Calculations on tetragonal W4Rh5Zn (P4/mmm) with DFT-r2SCAN yield a real part of the dielectric function at 633 nm of 3.0 and an ε″(633 nm) of 36. With DFT-r2SCAN, we obtain for double perovskite Cs2KAgF6 a K0 of 37 GPa. Calculations on Cu5NiGa2S8 (P-42m) with DFT-r2SCAN (remark: the magnetic order is undecided) yield a total magnetic moment per atom of 0.08 Bohr magnetons per atom. With DFT-r2SCAN, we obtain for the (10-10) surface of CdZnSeS (P3m1) (ending in CdSe over ZnS, from the bulk band edges) a surface ionization potential (IP) of 5.95 eV. With r2SCAN+U, we obtain for inverse spinel magnesium ferrite (Imma) an elastic stiffness constant C44 of 99.6 GPa, an elastic stiffness constant C55 of 102 GPa and an elastic stiffness constant C66 of 62.7 GPa. With SCAN0, we obtain for orthorhombic Rb2MgIBr3 (Immm) (external pressure of 1.5 GPa) a photon energy at which the absorption coefficient reaches 10 μm⁻¹ of 6.814 eV, a reflectivity R(λ = 589 nm) of 6.821 %, an optical constant n at 589 nm of 1.707, a k (589 nm) of 0.000, an optical constant n at 193 nm of 2.066 and a k (193 nm) of 0.120. Calculations on orthorhombic VP2O7 (Fdd2) (evaluated at temperature T = 600 K) with r2SCAN+U yield a lattice thermal conductivity along the a axis of 1.7 W/(m K), a lattice thermal conductivity along the b axis of 1.9 W/(m K) and a LTC along the c-axis of 1.9 W/(m K). With DFT-r2SCAN, we obtain for monoclinic TaV5C3 (C2/m) a bare conduction-electron plasma energy Ep of 3.59 eV, a lowest of the three principal unscreened plasma energies of 3.32 eV, a lowest plasmon frequency of 21.51 eV, an αs (opaque sample) of 43 %, a visible light transmittance of a 10 nm film of 21 % and a width of the photon-energy range with hyperbolic dispersion of 0.00 eV. With BEEF-vdW, we obtain for C15 LaRh2 (Fd-3m) a total magnetic moment per atom of 0.00 Bohr magnetons per atom. Calculations on tetragonal Nb2Co2Zn (P4/mbm) with DFT-r2SCAN yield a density of states at the Fermi energy of 0.40 per eV per atom. With r2SCAN+rVV10, we obtain for tetragonal MgCdSn2As4 (I-4) an elastic stiffness constant C11 of 78.1 GPa, an elastic stiffness constant C12 of 45.6 GPa, an elastic stiffness constant C13 of 46.2 GPa, an elastic stiffness constant C33 of 75.4 GPa, an elastic stiffness constant C44 of 34.7 GPa and an elastic stiffness constant C66 of 32.9 GPa. With DFT-HSE06, we obtain for triclinic MnSc7W12O48 (P1) a theoretical band-gap energy of 3.26 eV. Calculations on the (421) surface of Mn6FeRh (P4/mmm) with DFT-r2SCAN yield a workfunction of 4.06 eV. With DFT-r2SCAN, we obtain for tetragonal Zn5TeSe4 (I-4m2) an E_form of -0.78 eV atom⁻¹. With HSE12s, we obtain for a nanosheet of Sn4Se3Te (isotropic in-plane strain of +1.5%) a conduction band minimum below the vacuum level of 3.30 eV. With DFT-r2SCAN, we obtain for LaAg4Ga2 (Cmmm) a reflectance at 450 nm of 55 %, a reflectance at 550 nm of 62 %, a reflectance at 633 nm of 62 % and a reflectance at 650 nm of 63 %. Calculations on trigonal phosphorus (P) (P-3m1) with r2SCAN+SOC (remark: The undoped crystal's own electrons and holes change the coefficient by 10 μV/K or more up to 10¹⁹ per cm³ at 600 K and up to 10²⁰ at 900 K, and the second set's often at heavier doping and lower temperature too. Those values, of which some even have their sign reversed, hang on the gap, and on giving electrons and holes the same relaxation time. r2SCAN usually makes a gap too narrow. HSE06 gives these bands a gap of 0.81 eV) yield a ni(300 K) of 5.2e+16 cm^-3, a ni(600 K) of 4.2e+18 cm^-3 and a ni(900 K) of 2.4e+19 cm^-3. Experiment gives AgAlS2 (I-42d) a band gap of 3.13 eV (single crystal, room-temperature gap). With revPBE+D3, we obtain for chalcopyrite AgAlS2 (I-42d) a theoretical band-gap energy of 2.18 eV. Calculations on Cs2AuAs (Cmcm) with DFT-r2SCAN (remark: doubtful) yield a static k value of 12.9. With r2SCAN+U, we obtain for tetragonal ZnMnSnO4 (P4122) a 298 K rms displacement ⟨u_c²⟩^(1/2) of oxygen atoms of 0.079 angstrom and an rms displacement of O perpendicular to c at 298 K of 0.080 angstrom. With HSE06+SOC, we obtain for electrons in NaH (Fm-3m) a thermopower S with 1e+18 carriers/cm³ at room temperature of -545 μV/K, a thermopower S with 1e+19 carriers/cm³ at room temperature of -348 μV/K, a thermopower S with 1e+20 carriers/cm³ at room temperature of -164 μV/K and a thermopower S with 1e+21 carriers/cm³ at room temperature of -45 μV/K. With r2SCAN+rVV10 with HSE06 band edges, we obtain for 1L-GaGeTe/1L-ZrNCl (remark: this method failed a lab check: barrier for holes) a VBO (ZrNCl − GaGeTe) of -2.126 eV. Calculations on monoclinic In5N2P3 (010) (Cm) (d_slab = 7.8 Å) with HISS yield a theoretical direct gap Eg,dir of 1.960 eV. Calculations on trigonal CrAm6Si2S14 (P3) with DFT-r2SCAN yield an E_form of -1.65 eV atom⁻¹. With DFT-r2SCAN, we obtain for rhombohedral HfNb2Cr8Al (R3m) a resistivity–mean free path product along the worst axis of 17.0 ×10⁻¹⁶ Ω m². With r2SCAN+rVV10, we obtain for triclinic C22H26F4I2N4O2 (P-1) an elastic stiffness constant C45 of -5.7 GPa, an elastic stiffness constant C46 of 2.2 GPa and an elastic stiffness constant C56 of -2.1 GPa. Calculations on tetragonal Y2PdAg (P4/mmm) with DFT (LDA) yield a volume of 21.1 Å³/atom. Calculations on amorphous LaTaO4 on GaN with r2SCAN with hybrid band edges (remark: a learned potential made the glass) yield a valence band offset (VBO, barrier for holes) of 0.96 eV. With DFT-r2SCAN, we obtain for rhombohedral YMg2Au2Ga2 (R-3m) a volume of 19.9 Å³/atom. Calculations on P42/mnm Bi2MgO6(101) with a P42/mnm MoO2(101) overlayer with r2SCAN+rVV10 (remark: this method failed a lab check: work of separation) yield a work of separation (WoS) of 5.07 J/m2. Calculations on tetragonal FeAuO4 (I41md) with r2SCAN+SOC yield a magneto-crystalline anisotropy energy density K_MCA of 1.73 MJ/m³ and a magnetic anisotropy ΔE of 0.71 meV per magnetic atom. With r2SCAN with HSE06 band edges, we obtain for crystalline Hf3WN4 on amorphous ZrO2 (remark: a learned potential made the glass; doubtful) a p-type Schottky barrier of 3.581 eV.